First-principles data

## Cu3Na2O4 (C2/m)
r²SCAN results
distance to the next valence band of its spin: 0.03 eV

## Ag2GeS2Se2Sr (C2)
r²SCAN results
energy above hull: 8 meV/atom
cohesive energy: 3.63 eV/atom
density: 5.13 g/cm³

## AlPSi (P3m1)
r²SCAN results
bulk over shear modulus: 1.62
longitudinal sound speed: 8.44 km/s
transverse sound speed: 4.91 km/s
mean sound speed: 5.45 km/s
Debye temperature: 593 K
minimum lattice thermal conductivity: 1.4 W/(m K)

## CaNa2S4Te (Imma)
HSE results
calculated band gap: 1.14 eV

## AgAu3La2Zn4 (P-4m2)
r²SCAN results
reflectance (450 nm): 52 %
reflectance (550 nm): 65 %
reflectance (633 nm): 65 %
reflectance (650 nm): 66 %

## As3Li3Mg5Sn (R3m)
r²SCAN results
volume: 21.2 Å³/atom

## CS5Y5 (C2/m)
r²SCAN results
field gradient Vzz (C): 1.09 ×10²¹ V/m²
field gradient's asymmetry (C): 0.29

## tetragonal yttrium oxyfluoride(100) surface, terminated by a half layer of YOF over YOF, from the bulk band edges
HSE results
surface electron affinity: -0.28 eV

## Na2O4RbV (I-42m)
r²SCAN results
energy above hull: 8 meV/atom
cohesive energy: 4.72 eV/atom
density: 3.27 g/cm³

## Cm2SeF4 (R-3m)
r²SCAN results
mean Bader charge (Cm): 2.21 e
mean Bader charge (Se): -1.24 e
mean Bader charge (F): -0.80 e

## RbBiTe2 (R-3m)
r2SCAN+rVV10 results
hole mass (in the ab plane): 0.90 m_e
hole mass (along c): 11 m_e

## Cu2S4SiSr (I-42m)
WC results
electron effective mass: 0.25 m_e

## AlO8Te2V (P21/c)
r2SCAN+rVV10 results
electron mass within layers: 4.7 m_e
electron density of states mass: 5.0 m_e
effective density of conduction states at 300 K: 2.8e+20 per cm³
distance to the next conduction band: 0.00 eV
hole mass: 7.8 m_e
hole mass within layers: 9.2 m_e

## amorphous silicon tantalum strontium oxynitride (Ta/(Si+Ta+Sr) = 0.36, Sr/(Si+Ta+Sr) = 0.05, N/(N+O) = 0.22)
r²SCAN results
remark: a learned potential made the glass
formation energy: -2.446 eV/atom

## GeK2Se3(110) surface (P-1)
r2SCAN+rVV10 results
surface energy: 0.22 J/m2

## Au4Sc2Si4Y (Immm)
r²SCAN results
bulk modulus: 128 GPa

## leiteite (zinc metaarsenite), antisite zinc on the arsenic sublattice, Wyckoff site 4e at 0.01, 0.73, 0.09, growth conditions giving the lowest defect formation energy
r2SCAN+rVV10 with HSE06 band edges results
remark: further charges may be stable
formation energy with Fermi level in mid gap: 1.58 eV

## YCuW2O8 (P-1), Co on Cu's site, in the growth that favours it most
r2SCAN with HSE06 band edges results
remark: further charges may be stable
formation energy with Fermi level in mid gap: 1.32 eV

## Ca2MgAsSb (Cmc21), (100) surface, 8.8 Å film
MS0 results
calculated band gap: 1.04 eV

## CCdFO3Rb (P-6c2), mobile electrons
r2SCAN+SOC results
highest power factor over relaxation time (300 K): 3.1 ×10¹⁰ W/(m K² s)
highest power factor over relaxation time (600 K): 8.7 ×10¹⁰ W/(m K² s)
highest power factor over relaxation time (900 K): 17 ×10¹⁰ W/(m K² s)

## orthorhombic lead(II) bromide
HSE06+D3 results
calculated band gap: 4.08 eV
experiment: band gap 4.1 eV (8 K, two-photon excitation spectroscopy)

## TaV3Te8 (P-6m2)
r2SCAN+rVV10 results
plasma frequency: 1.50 eV
rms Fermi velocity: 2.76 ×10⁵ m/s
resistivity times mean free path: 67.3 ×10⁻¹⁶ Ω m²
lowest plasma frequency: 1.37 eV
highest plasma frequency: 1.56 eV
resistivity times mean free path along best axis: 57.9 ×10⁻¹⁶ Ω m²

## Ga2TeSeS (Cc)
r2SCAN and r2SCAN+rVV10 results
highest polar longitudinal frequency: 405 cm-1

## AlGa2Ni3 (P-3m1)
r²SCAN results
absorption of a small sphere in water (400 to 700 nm): 21 μm²/μm³
absorption of a small sphere in water (700 to 1350 nm): 10 μm²/μm³

## La4Pt3Cu (Pm)
r²SCAN results
field gradient Vzz (Cu): -4.82 ×10²¹ V/m²
field gradient's asymmetry (Cu): 0.94
quadrupole coupling size (Cu): 25.6 MHz
highest NQR line (Cu): 14.6 MHz

## amorphous silicon-nitrogen-hydrogen (58 at.% Si, 30 at.% N and 12 at.% H, mass density 2.165 g cm⁻³)
r2SCAN+rVV10 results
remark: a learned potential made the glass
Cahill-Pohl minimum thermal conductivity at 300 K: 1.2 W/(m K)
Cahill-Pohl minimum thermal conductivity at high temperature: 1.5 W/(m K)
longitudinal speed of sound: 7.50 km/s
transverse speed of sound: 4.51 km/s

## Ni16Si7Ti6(111) surface (Fm-3m), ISPIN = 1
r²SCAN results
surface energy: 2.49 J/m2

## Ni3Pd3V2 (Pmmm), SL with (m, n) = (1, 1)
PBEsol+DMFT results
largest lasting moment of a d shell in the paramagnet: 0.958 μB
largest instantaneous moment of a d shell: 2.176 μB
mass enhancement of the quasiparticles: 1.700

## AgInTe3Zn (Cm)
G₀W₀@r2SCAN (with r2SCAN's spin-orbit coupling added) results
calculated least direct gap by G0W0 with spin-orbit coupling: 0.99 eV
calculated excess of the least direct gap over the band gap by G0W0 with spin-orbit coupling: 0.00 eV

## Pt6GaSn (I-42m)
r²SCAN results
states at Fermi level with spin-orbit coupling: 0.43 per eV per atom

## Mg2SnSiP4 (I-4), (001) surface, ending in half a plane of P over MgSi, from the bulk band edges
HSE results
surface electron affinity: 3.91 eV

## Cl6InKMg (P-31c)
r2SCAN+rVV10 results
field gradient Vzz (Cl): 9.58 ×10²¹ V/m²
field gradient's asymmetry (Cl): 0.81
quadrupole coupling size (Cl): 18.9 MHz
highest NQR line (Cl): 10.4 MHz